r²SCAN run on spinel TiGe2N4 finished: computed band-gap energy = 2.3 eV
r²SCAN run on Y3Pt2Si2 [Cmcm] finished: Y 4d electron count per atom (filled states) = 2.1, centre of gravity of the occupied Y 4d states with respect to the Fermi energy = -2.47 eV, Pt 5d electron count per atom (filled states) = 8.9, centre of gravity of the occupied Pt 5d states with respect to the Fermi energy = -4.04 eV, Si 3p electron count per atom (filled states) = 3.1, centre of gravity of the occupied Si 3p states with respect to the Fermi energy = -3.31 eV
AM05+U run on NpCl3 [P63/m], ε_[0001] = +1.5%, uniaxial finished: volume = 26 Å³ per atom; vs experiment: unstrained NpCl3 (P63/m): volume = 25.36 Å³/atom (diffraction)
r²SCAN run on Ba2Ca3InAl5 [P-6m2] finished: interband ε_2 at 3 eV = 10, interband ε_2 at 5 eV = 4.9
r²SCAN run on Pr2Mn2O3Se2 [I4/mmm], absolute temperature 300 K finished: a-axis lattice thermal conductivity of a single 100 nm grain = 2.6 W m⁻¹ K⁻¹, lattice thermal conductivity along the b axis within a single 100 nm grain = 2.6 W m⁻¹ K⁻¹, single-grain lattice thermal conductivity κ_l (c axis, 100 nm grain) = 0.56 W m⁻¹ K⁻¹
r²SCAN run on YIrSi2 [Immm] (remark: metallic, and in good metals electrons carry most of the heat) finished: bulk/shear modulus ratio = 2.00, compressional wave velocity = 5.59 km/s, shear wave velocity = 3.06 km/s, Debye velocity = 3.41 km/s, θ_Debye = 390 K, lower limit of lattice thermal conductivity = 0.96 W m⁻¹ K⁻¹
r²SCAN+rVV10 run on C7H5BrO2 [C2/c] finished: b-axis hole effective mass = 2.1 m_0, m_h* (11° from a) = 4.5 m_0, valence-band hole effective mass at an angle of 11° to the reciprocal axis c* = 18 m_0
PBEsol run on YZrPd2Sb2 [P-3m1] finished: volume = 21 Å³ per atom
r²SCAN+D3(BJ) run on Hf2TiSnS6Se2 [Cm] finished: computed band-gap energy = 0.0 eV
r²SCAN run on Ba4Au9In13 [P-6m2] finished: NN Au–In separation = 2.74 angstrom, NN Ba–Au separation = 3.53 angstrom
r²SCAN+rVV10 run on α-Tl2Te2O5 finished: magnetic moment = 0.0 μ_B/atom
r²SCAN+rVV10 run on Cs6NbP4 [P63mc] finished: saturation magnetic polarisation J_s = 0.025 T, DOS spin polarization at E_F = -81 %
r²SCAN run on Sr2LaAl9 [R-3m] finished: Sr 4d projected DOS at the Fermi level (states/eV per Sr atom) = 0.34, La 5d projected DOS at the Fermi level (states/eV per La atom) = 0.83, La 4f projected DOS at the Fermi level (states/eV per La atom) = 0.16, Al 3p projected DOS at the Fermi level (states/eV per Al atom) = 0.29
r²SCAN run on SrLu2S4 [Pnma] finished: incompressibility = 70 GPa
r²SCAN run on Ba2CuAu6Ge [R-3m] finished: wavelength of the dip in reflectivity = 570 nm, R at the reflectance dip = 46 %
r²SCAN run on MgZnHfO4 [Imma] finished: average Bader volume of Mg = 4.6 Å^3, average Bader volume of Zn = 11.1 Å^3, average Bader volume of Hf = 9.7 Å^3, average Bader volume of O = 14.0 Å^3